Simulation summary

Within r2SCAN, Ba3In9Mg2 [#71] is found to have a ⟨q_Bader⟩(Ba) of 1.16 e, a ⟨q_Bader⟩(Mg) of 1.30 e and a ⟨q_Bader⟩(In) of -0.68 e.
La6MnN2Zn [#139] was studied in MACE-MPA-0 (machine-learned potential), where its lowest optical phonon frequency at Γ (imaginary shown as negative) equals 46.77 cm⁻¹.
Within r2SCAN, AgCa2In3 [#25] is found to have an Ag–In nearest-neighbor distance of 2.78 angstrom, a smallest indium–indium separation d_min of 2.89 angstrom, a Ca–In nearest-neighbor distance of 3.28 angstrom and a Ca–Ag nearest-neighbor distance of 3.29 angstrom.
Br6PuRa [#148] was studied in r2SCAN+rVV10, where its E_hull equals 52 meV per atom, its E_coh per atom equals 3.66 eV atom⁻¹, its density equals 5.21 g/cc and its ΔEf with SOC equals -1.893 eV atom⁻¹.
Within LDA, Sc2Pt9Zn [P4/mmm] is found to have a DOS within ~0.4 eV of EF of 0.686 states/eV per atom.
Within r2SCAN, La2Zn3AlGe4 [P-4m2] is found to have an elastic stiffness constant C11 of 93.4 GPa, an elastic stiffness constant C12 of 66.6 GPa, an elastic stiffness constant C13 of 58.6 GPa, an elastic stiffness constant C33 of 128 GPa, an elastic stiffness constant C44 of 43.4 GPa and an elastic stiffness constant C66 of 23.0 GPa.
I2Se2Zr [#12] was studied in r2SCAN+rVV10, where its formation energy equals -1.04 eV atom⁻¹.
Within r2SCAN, the CuHoSi (10-10) surface [#194] (terminated by half a layer of Ho over CuSi) is found to have a vacuum work function of 2.33 eV.
rock-salt MgS [Fm-3m] was studied in HSE06, where its volume equals 17.6 Å^3/atom. In experiments on it, the volume is 17.61 Å³/atom (diffraction).
MgS(100) on La2SiO5(100) was studied in r2SCAN+rVV10, where its work of separation equals 0.95 J/m², its shortest nearest-neighbour distance across the interface equals 2.00 angstrom and its interfacial dipole equals 1.63 eV.
Within r2SCAN, Ge3N4 (trigermanium tetranitride) [#8] is found to have a formation energy of 0.12 eV atom⁻¹. As measured, Ge3N4 (phase not stated) has a formation enthalpy of -67 kJ/mol (298 K).
Pm-3m TiRu(111) on P-3m1 BaMg2Bi2(0001) was studied in r2SCAN+rVV10 (remark: this method failed a lab check: work of separation), where its work of separation equals 2.64 J/m².
Ti4CO [I41md] was studied in r2SCAN with the coupling to phonons, where its r2SCAN Sommerfeld coefficient equals 6.72 mJ/(mol K²).
Substitutional antimony on the germanium site in Al3Ge2Mg3Pt [#189] (1-in-6 replacement) was studied in PBEsol, where its DOS within ~0.4 eV of EF equals 0.188 states/eV per atom.
IOPaTe [#160] was studied in HSE06, where its calculated monolayer band gap equals 0.88 eV.
In2Ni [#225] was studied in PBEsol (remark: doubtful), where its DOS within ~0.4 eV of EF equals 0.408 states/eV per atom.
Within r2SCAN+rVV10, a neutral sulfur vacancy in GeIn2S [#122] (sulfur chemical potential at its upper limit) is found to have a change in total magnetic moment of 0.0 μB.
Within r2SCAN, ordered ZnSe0.25S0.75 [#160] is found to have an E_hull of 10 meV per atom, an E_coh per atom of 3.10 eV atom⁻¹ and a density of 4.46 g/cc.
Within r2SCAN, Sr2Pd3AgAl4 [P-4m2] is found to have an imaginary part of the interband dielectric function at 0.5 eV of 108, an imaginary part of the interband dielectric function at 0.75 eV of 56, an imaginary part of the interband dielectric function at 1 eV of 34, an imaginary part of the interband dielectric function at 1.25 eV of 25, an imaginary part of the interband dielectric function at 1.5 eV of 17 and an imaginary part of the interband dielectric function at 2 eV of 12.
An oxygen vacancy in CsNaO3Ti [#63] (8e (0.29, 0, 0)) was studied in r2SCAN with HSE06 band edges (remark: further charges may be stable), where its (+2/+1) thermodynamic transition level above the valence band edge equals 3.05 eV, its (+2/+1) thermodynamic transition level below the conduction band edge equals 2.12 eV, its (+1/0) thermodynamic transition level above the valence band edge equals 3.70 eV and its (+1/0) thermodynamic transition level below the conduction band edge equals 1.46 eV.
Within r2SCAN+rVV10, the monolayer WSSe (S side down)/Cd(10-10) interface is found to have a change in vacuum level upon adsorption of the 2D material of -0.451 eV.
Ca6PdSi2 [#189] was studied in r2SCAN, where its magnetic polarization J equals 0.013 T and its spin polarization ratio at the Fermi level equals -9 %.
Ga2MgPd2Sc [#164] was studied in r2SCAN, where its position of the reflectivity dip equals 520 nm and its reflectivity at the dip equals 42 %.
YZr5Zn6 [Immm] was studied in r2SCAN, where its Zr–Zn nearest-neighbor distance equals 2.86 angstrom and its Y–Zn nearest-neighbor distance equals 2.95 angstrom.
Within r2SCAN+SOC, holes in Ca2Pt3O8 [R-3m] (remark: The undoped crystal's own electrons and holes change the coefficient by 10 μV/K or more up to 10¹⁸ per cm³ at 900 K, and the second set's often at heavier doping and lower temperature too. Those values hang on the gap, and on giving electrons and holes the same relaxation time. r2SCAN usually makes a gap too narrow. HSE06 gives these bands a gap of 2.98 eV) is found to have a thermoelectric power at 600 K and a carrier density of 1e+18 cm⁻³ of 731 uV/K, a thermoelectric power at 600 K and a carrier density of 1e+19 cm⁻³ of 532 uV/K, a thermoelectric power at 600 K and a carrier density of 1e+20 cm⁻³ of 335 uV/K and a thermoelectric power at 600 K and a carrier density of 1e+21 cm⁻³ of 147 uV/K.
Within r2SCAN, InO6PdSr2 [#14] is found to have an orbital-resolved DOS at EF for Sr 4d (eV⁻¹ per Sr atom) of 0.074, an orbital-resolved DOS at EF for Pd 4d (eV⁻¹ per Pd atom) of 1.34, an orbital-resolved DOS at EF for In 5s (eV⁻¹ per In atom) of 0.010, an orbital-resolved DOS at EF for In 5p (eV⁻¹ per In atom) of 0.019 and an orbital-resolved DOS at EF for O 2p (eV⁻¹ per O atom) of 0.63.
CaO2 (calcium dioxide) [#15] was studied in r2SCAN, at 300 K with vibrations, where its vibrationally corrected r²SCAN volume at 300 K equals 12.85 Å^3/atom.
Cs2RbPtO2 [Pnnm] was studied in r2SCAN+rVV10 shifted to the HSE06 gap, where its calculated excess of the optical onset over the energy gap equals 0.09 eV, its direct-transition absorption onset at α = 10 × 10⁴ cm⁻¹ equals 1.72 eV, its direct optical absorption coefficient α at λ = 589 nm equals 0.40 per μm and its η_max of an ideal 0.5 μm thick solar cell (direct transitions only) equals 13.2 %.
Within r2SCAN+rVV10, C10H14O3Se [#2] is found to have a hole effective mass along a of 2.8 m0.
Within r2SCAN, Ba3Ga4Si2 [#12] is found to have an energy below which phonons contribute half of the electrical resistivity at 77 K of 8.9 meV.
The 119Sn Mössbauer spectrum of MnFe3Sn2(PO4)6 [R3] was studied in r2SCAN, where its site-averaged isomer shift δIS (CaSnO3 or SnO2 reference) equals -0.02 mm/s.
Within PBEsol, CsRbI2 [P4/mmm] is found to have a formation energy of -1.66 eV atom⁻¹.